Reported measurements

UP2H10CO11 (Pnma, 100 atoms per cell, 100 K, diffraction) was studied experimentally, and its unit cell volume equals 1048 Å³.

As measured, CsZr2P3O12 (R-3c, hexagonal axes, Z = 6, diffraction) is found to have a unit cell volume of 1586 Å³.

As measured, AlBPbO4 (Pnma, Z = 4, diffraction) is found to have a unit cell volume of 317.2 Å³.

Zn (hcp, P63/mmc, 2 atoms per cell) was studied experimentally, and its unit cell volume equals 30.39 Å³.

KClF4 (I4/mcm, Z = 4, single crystal, 100 K, single-crystal X-ray diffraction) was studied experimentally, and its unit cell volume equals 392.1 Å³.

As measured, NdCu3Fe4O12 (cubic AA'3B4O12-type perovskite, Im-3, Z = 2) is found to have a unit cell volume of 396.7 Å³.

FeBiO3 (R3c, hexagonal axes, 30 atoms per cell, 296 K, diffraction) was studied experimentally, and its unit cell volume equals 370.9 Å³.

Bi2Se3 (tetradymite-type, R-3m, hexagonal axes, Z = 3) was studied experimentally, and its unit cell volume equals 423.8 Å³.

As measured, CdKP3O9 (benitoite type, P-6c2, 28 atoms per cell) is found to have a unit cell volume of 404 Å³.

PtAs2 (C2 (pyrite type), Pa-3, 12 atoms per cell, diffraction) was studied experimentally, and its unit cell volume equals 210.6 Å³.

NaMnAs (P4/nmm, Z = 2, diffraction) was studied experimentally, and its unit cell volume equals 125.2 Å³.

ZrN (Fm-3m, 8 atoms per cell) was studied experimentally, and its unit cell volume equals 95.44 Å³.

As measured, NaClO3 (P213, Z = 4, 298 K) is found to have a unit cell volume of 283.3 Å³.

As measured, CeMg (Pm-3m, Z = 1, diffraction) is found to have a unit cell volume of 59.23 Å³.

As measured, K3Hg11 (Immm, 28 atoms per cell, diffraction) is found to have a unit cell volume of 761.9 Å³.

As measured, SnNCe3 (cubic antiperovskite, Pm-3m, 5 atoms per cell) is found to have a unit cell volume of 126.2 Å³.

As measured, Fe2GaO4 (spinel, Fd-3m, Z = 8) is found to have a unit cell volume of 586 Å³.

As measured, Li3P (Na3As type, P63/mmc, 8 atoms per cell) is found to have a unit cell volume of 119.3 Å³.

As measured, YAlGe (Cmcm, Z = 4, cell quoted from a 1990 structure determination) is found to have a unit cell volume of 243.8 Å³.

As measured, Cs2TeI6 (Fm-3m, 36 atoms per cell) is found to have a unit cell volume of 1602 Å³.

As measured, Na3Bi (DO18, P63/mmc, Z = 2) is found to have a unit cell volume of 249.9 Å³.

Sr (β, hcp, P63/mmc, 2 atoms per cell, high-temperature phase, stable above 486 K) was studied experimentally, and its unit cell volume equals 111.8 Å³.

PrIn4Au2 (Pnma, Z = 4, 293 K, diffraction) was studied experimentally, and its unit cell volume equals 627.7 Å³.

As measured, PrSn3 (cubic, Pm-3m, 4 atoms per cell) is found to have a unit cell volume of 104.8 Å³.

As measured, Ba5Ho8Mn4O21 (I4/m, Z = 2, diffraction) is found to have a unit cell volume of 1102 Å³.

Eu2O2S (P-3m1, Z = 1, powder, XRD pattern fitting) was studied experimentally, and its unit cell volume equals 86.18 Å³.

As measured, Sr2PH4F13 (P4122, 80 atoms per cell, diffraction) is found to have a unit cell volume of 974.3 Å³.

Co3O4 (cubic, Fd-3m, 56 atoms per cell) was studied experimentally, and its unit cell volume equals 522.8 Å³.

As measured, TmPO4 (xenotime, I41/amd, Z = 4, single crystal, single-crystal X-ray diffraction) is found to have a unit cell volume of 278.9 Å³.

Cs2(AuI2)(AuI4) (tetragonal distorted perovskite, I4/mmm, Z = 2, powder X-ray diffraction) was studied experimentally, and its unit cell volume equals 829.8 Å³.

Cs4Mg3CaF12 (R-3m, hexagonal axes, Z = 3, single crystal, 296 K, single-crystal X-ray diffraction) was studied experimentally, and its unit cell volume equals 998.7 Å³.

Ce3Si6N11 (tetragonal, P4bm, 40 atoms per cell) was studied experimentally, and its unit cell volume equals 497.6 Å³.